{"formula": "Ti₆NbIn", "sg": "Pm3̄, #200", "xc": "r2SCAN", "plasma frequency ω_p [eV]": 2.34, "√⟨v_F²⟩ [×10⁵ m/s]": 1.87, "product of electrical resistivity ρ and carrier mean free path λ [×10⁻¹⁶ Ω m²]": 17.7}
{"formula": "Hf3Rh2Pd", "sg": "P4/mmm", "xc": "r2SCAN", "rhodium electric field gradient (V_zz) [×10²¹ V/m²]": -1.14, "(V_xx − V_yy)/V_zz at the Rh site": 0.00, "palladium electric field gradient (V_zz) [×10²¹ V/m²]": 1.03, "(V_xx − V_yy)/V_zz at the Pd site": 0.00, "unsigned quadrupole coupling constant (QCC) of Pd [MHz]": 16.5, "highest-frequency Pd NQR line [MHz]": 4.95}
{"formula": "orthorhombic perovskite SrNbO₃", "xc": "r2SCAN", "calculated electronic band gap [eV]": 0.0}
{"formula": "C11H12O3", "sg": "C2", "xc": "r²SCAN+rVV10", "b-axis hole effective mass [m0]": 4.6, "hole eff. mass (c direction) [m0]": 7.8}
{"formula": "RbIrS2", "sg": "R-3m", "xc": "r²SCAN with spin–orbit coupling", "r2SCAN band gap with spin-orbit coupling [eV]": 1.50}
{"formula": "zinc oxide", "sg": "R3m, #160", "xc": "r2SCAN", "B/G": 3.59, "longitudinal sound velocity [km/s]": 6.00, "shear-wave speed c_s [km/s]": 2.70, "v_m [km/s]": 3.05, "Θ_D [K]": 398, "minimum phonon thermal conductivity [W m-1 K-1]": 1.2, "expt.": "ZnO (P63mc): Debye temperature 414 K (calorimetric, T→0 limit from published cryogenic heat capacities); ZnO (hexagonal, point group 6mm, P63mc): longitudinal speed of sound 6400 m/s (single crystal, extensional mode); ZnO (zincite, P63mc): transverse speed of sound 2.95 km/s"}
{"formula": "Hg₂ZnSb₂", "sg": "P3m1, #156", "case": "biaxially strained by +0.5% in the (0001) plane", "xc": "r2SCAN", "calculated electronic band gap [eV]": 0.0}
{"formula": "Sn3Si2C", "sg": "Cm", "xc": "r2SCAN", "density of states within about 0.4 eV of the Fermi energy [states/eV per atom]": 0.085, "max. Γ phonon freq. (computed cell) [cm-1]": 781.3}
{"formula": "Sr3ZnO", "sg": "Pm-3m", "xc": "HSE06", "density of states within about 0.2 eV of the Fermi energy [states/eV per atom]": 0.620}
{"formula": "Cu₃Mo₂O₉", "sg": "P1̄, #2", "case": "at T = 300 K", "xc": "r2SCAN", "cubic force at classical thermal amplitudes (% of harmonic)": 16}
{"formula": "cesium aluminum sulfate", "sg": "P3̄m1, #164", "xc": "r2SCAN", "density-of-states mass of conduction electrons [m0]": 0.52, "conduction band effective density of states N_c at 300 K [cm^-3]": 9.3e+18, "energy offset of the second conduction band from the first [eV]": 1.30, "effective mass of holes [m0]": 3.9, "density of states effective mass of holes [m0]": 9.7, "effective density of states in the valence band at 300 K [cm^-3]": 7.6e+20}
{"formula": "IrSbSe", "sg": "Pca21", "xc": "r2SCAN", "incompressibility [GPa]": 142}